Computed values

compound  symmetry  case  method  result  experimental value
Ca2BiMnO6  Cmc2_1  at 600 K  r2SCAN+U  intragranular κ_lat along the a axis (grain size 100 nm) 1.0 W/(m·K); phonon thermal conductivity in the b direction inside one 100 nm grain 0.69 W/(m·K); c-axis lattice thermal conductivity of a single 100 nm grain 1.6 W/(m·K)  -
CoSi2(111) contact to monolayer BiOBr  -  -  r2SCAN+rVV10  unrelaxed work of adhesion 0.262 J m⁻²; interface distance d 3.302 Å; work function Φ of the contact 5.141 eV; sheet-induced vacuum level shift -0.282 eV  -
Ag2HgGeO4  Fmm2  -  HSE06 with spin–orbit coupling  number density of carriers of each sign without doping at 600 K 3.9e+16 per cm³; number density of carriers of each sign without doping at 900 K 1.1e+18 per cm³  -
Fe3Pt4Ni2(100) slab  C2/m  15.7 Å film  r2SCAN  E_surf 2.16 J m⁻²  -
InGa2AlO6  Pna2_1  -  r2SCAN+rVV10, averaged at 300 K  mean hole effective mass m_h* 11.12 mₑ  -
ScTaRh6  Fm-3m  -  r2SCAN  volume-normalized absorption cross section of a small nanosphere in water (400–700 nm) 9.9 μm²/μm³; volume-normalized absorption cross section of a small nanosphere in water (700–1350 nm) 3.1 μm²/μm³  -
Pt7SnSb2(100) slab  I4/mmm  7.9 Å film  r2SCAN+SOC  work function 4.71 eV  -
As2Te3  C2/m  -  HSE06+D3  mean atomic volume 26.6 Å³/atom  volume = 28.47 Å³/atom (diffraction)